CaTi2O4 (space group Cmcm)
functional: r2SCAN
cell volume per atom: 10.7 Å3/atom
experiment: volume 10.87 Å³/atom (diffraction)

hexagonal NbSnS2Se2 (space group P-6m2, no. 187), at a pressure of 2 GPa
functional: r²SCAN+D3(BJ)
cell volume per atom: 21.1 Å3/atom

PtCd (space group P4/mmm)
functional: r2SCAN
cell volume per atom: 17.0 Å3/atom

rhombohedral Zr2SnB (space group R-3m, no. 166)
functional: r2SCAN
cell volume per atom: 19.4 Å3/atom

monoclinic In2AlGaP2Sb2 (space group Pm, no. 6)
functional: PET-OMat-S (machine-learned potential)
cell volume per atom: 28.0 Å3/atom

monoclinic KNaMgO2 (space group C2/c, no. 15)
functional: r2SCAN
cell volume per atom: 15.1 Å3/atom

Rb2TbGaSi4O12 (space group C2/c)
functional: r2SCAN
cell volume per atom: 15.3 Å3/atom
experiment: volume 15.33 Å³/atom (293 K, diffraction)

tetragonal Sc2TiZn (space group P4/mmm, no. 123)
functional: r2SCAN
cell volume per atom: 19.9 Å3/atom

Cd3ZnSTe3 (space group Amm2)
functional: PBEsol
cell volume per atom: 30.0 Å3/atom

tetragonal FeNi2Rh (space group P4/mmm, no. 123)
functional: r2SCAN
cell volume per atom: 11.9 Å3/atom

rhombohedral Co2Pt2Ni3 (space group R-3m, no. 166)
functional: r2SCAN
cell volume per atom: 12.3 Å3/atom

cubic YCoZn4 (space group F-43m, no. 216)
functional: r2SCAN
cell volume per atom: 15.5 Å3/atom

cubic FeTe (space group Fm-3m, no. 225)
functional: PET-OMat-S (machine-learned potential)
remark: not the ground state
cell volume per atom: 20.1 Å3/atom
experiment: FeTe (P63/mmc): volume 17.67 Å³/atom (diffraction)

trigonal CoNiIr4Si4 (space group P-3m1, no. 164), m/n superlattice, m = 2, n = 2
functional: MACE-MPA-0 (machine-learned potential)
cell volume per atom: 13.6 Å3/atom

tetragonal SnPb4S2Te3 (space group I4mm, no. 107)
functional: PET-OMat-S (machine-learned potential)
cell volume per atom: 32.1 Å3/atom

FeB-type TiSi (space group Pnma)
functional: r²SCAN0
cell volume per atom: 14.4 Å3/atom

cubic RbTaF3 (space group Pm-3m, no. 221)
functional: r2SCAN
remark: doubtful: the cells may be in different spin or electronic states, so their differences needn't come from the stated change
cell volume per atom: 16.0 Å3/atom

Ag4TeO5 (space group C2/c)
functional: r²SCAN+rVV10
cell volume per atom: 13.4 Å3/atom

monoclinic RbAgCuBr6 (space group Cm, no. 8)
functional: r²SCAN+rVV10
cell volume per atom: 29.2 Å3/atom

orthorhombic Sr2Rh4PtB4 (space group Fmmm, no. 69)
functional: r2SCAN
cell volume per atom: 14.4 Å3/atom

tetragonal HfMoNb (space group I4mm, no. 107)
functional: PET-OMAD-S (machine-learned potential)
cell volume per atom: 17.8 Å3/atom

monoclinic V7Mo2 (space group C2/m, no. 12), (100) plane strained biaxially by +0.75%
functional: PBEsol
cell volume per atom: 13.6 Å3/atom

Zn15In2P12 (space group C2/c)
functional: r2SCAN
cell volume per atom: 19.3 Å3/atom

Ca6MgCd3In2 (space group I4mm)
functional: r²SCAN+D3(BJ)
cell volume per atom: 27.7 Å3/atom